Calculated properties

At the revPBE+D3 level, Ti2CS [P63/mmc] shows a longitudinal velocity of sound of 9.12 km/s, a transverse speed of sound of 5.61 km/s and a Debye characteristic temperature of 806 K. Experiment gives Ti2CS (P63/mmc) a longitudinal speed of sound of 8180 m/s (polycrystal), a transverse speed of sound of 5.2 km/s (hexagonal 211 MAX phase, ceramic, 300 K, ultrasonic echo-pulse) and a Debye temperature of 765 K (hexagonal 211 MAX phase, ceramic, calorimetric, specific heat). According to RPBE, α-titanium sesquioxide has a longitudinal velocity of sound of 8.34 km/s, a transverse speed of sound of 4.36 km/s and a Debye characteristic temperature of 657 K. As measured, Ti2O3 (R-3c) has a longitudinal speed of sound of 8.535 km/s (α-Al2O3 type, 296 K, Hill average of single-crystal constants, ultrasonic pulse), a transverse speed of sound of 4.529 km/s (α-Al2O3 type, 300 K, Hill average of single-crystal constants, ultrasonic pulse) and a Debye temperature of 674 K (corundum, calorimetric). At the rev-vdW-DF2 level, AlB2-type chromium diboride shows a longitudinal velocity of sound of 9.85 km/s, a transverse speed of sound of 5.99 km/s and a Debye characteristic temperature of 994 K. As measured, CrB2 (P6/mmm) has a Debye temperature of 726 K. At the AM05 level, CoGe3La [No. 107] shows a longitudinal velocity of sound of 4.98 km/s, a transverse speed of sound of 2.84 km/s and a Debye characteristic temperature of 359 K. According to r2SCAN+rVV10, melt-quenched amorphous SiAlBOxNy (Si:Al:B = 75:16:9, O:N = 45:55) (remark: a learned potential made the glass) has a longitudinal sound velocity vl of 8.42 km/s and a vT of 4.88 km/s.